We ran PBE+D3(BJ) on a two-dimensional crystal of NbSnS₄ (niobium tin sulfide) (No. 10) (1L) and found that its energy of cleavage is 0.42 J/m². We ran DFT-PBEsol on NaInSe₂ (sodium indium selenide) (No. 166) (biaxial ε∥ = -1.2%, (0001) plane) and found that its polycrystalline shear wave velocity is 2.251 km/s and its Debye temperature from elastic wave velocities is 260.5 K. When N₃S₄Br (No. 11) is calculated with r2SCAN+D4, the decomposition energy (negative if stable) is 426 meV per atom. When CsHg₅Cl₁₁ (cesium mercury chloride) (No. 12) is calculated with r2SCAN+rVV10, the enthalpy of formation is -1.05 eV/atom. We ran PBEsol on HSE06 bands+SOC on antifluorite sodium selenide (biaxial ε∥ = -1%, (110) plane) and found that its direction-averaged μe at 300 K is 104.3 cm² V⁻¹ s⁻¹, its electron mobility (strain-plane average, 300 K) is 104.5 cm² V⁻¹ s⁻¹ and its μe,⊥(300 K) along the strain-plane normal is 104.0 cm² V⁻¹ s⁻¹. When aluminum (Al) is calculated with SevenNet-0 (machine-learned potential), the mean atomic volume is 16.5 Å^3/atom. As measured, it has a volume of 16.60 Å³/atom (diffraction). When FeRhO₃ (iron rhodium oxide) (No. 194) is calculated with PBE+U, the mass density is 6.25 g cm⁻³. When Ce₂ThN (cerium thorium nitride) (No. 129) is calculated with DFT-r2SCAN, the mean atomic volume is 22.7 Å^3/atom. When K₂CrOF₅ (No. 63) is calculated with r2SCAN+U fit to orders, mean field, the MFA antiferromagnetic transition temperature T_N by energy-mapping analysis is 1 K. We ran DFT-PBEsol on anti-CdI2-type dititanium oxide (No. 164) and found that its electrical resistivity at 300 K is 22.8 μΩ cm. We ran DFT-HSE06 on RaCaSn (P4/nmm) and found that its computed minimum direct energy gap is 0.69 eV. When BN (Fmm2) is calculated with DFT (LDA), the computed direct gap Eg,dir is 4.417 eV. As measured, BN (hexagonal (h-BN), P63/mmc) has a smallest direct gap of 6.4 eV (film, 300 K, photocurrent spectroscopy). When ordered K₀.₂₅Li₀.₇₅Br (No. 221) is calculated with DFT-r2SCAN, the enthalpy of formation is -1.77 eV/atom. We ran DFT-PBEsol on icosahedral boron arsenide (B₆As) and found that its lowest zone-center optical phonon frequency (negative if imaginary) is 223.0 1/cm, its isotropic average of the lattice thermal conductivity tensor at 300 K is 132.1 W m-1 K-1, its lattice thermal conductivity κ⊥ (normal to c) at 300 K is 142.9 W m-1 K-1, its c-axis component of the lattice thermal conductivity tensor at 300 K is 110.5 W m-1 K-1 and its isotropic average of the lattice thermal conductivity tensor at 300 K in the absence of isotopic disorder is 142.3 W m-1 K-1. As measured, it has a thermal conductivity of 1.2 W/(cm K), or 120 W/(m K) (boron carbide type, rhombohedral, 300 K, crystal orientation not reported), a thermal conductivity of 1.2 W/(cm K) (single crystal, 298 K) and a thermal conductivity of 1.2 W/(cm K), or 120 W/(m K) (rhombohedral). We ran PBE+D3(BJ) on ordered GaTe₀.₅Se₀.₅ (No. 187) and found that its computed VBM–CBM gap is 0.16 eV. As measured, GaTe0.5Se0.5 (alloy, monoclinic, C2/m) has a band gap of 1.8 eV (nanostructure, photoluminescence). We ran DFT-r2SCAN on intermetallic Cs₂AuSn₂ (No. 82) and found that its enthalpy of formation is -0.34 eV/atom.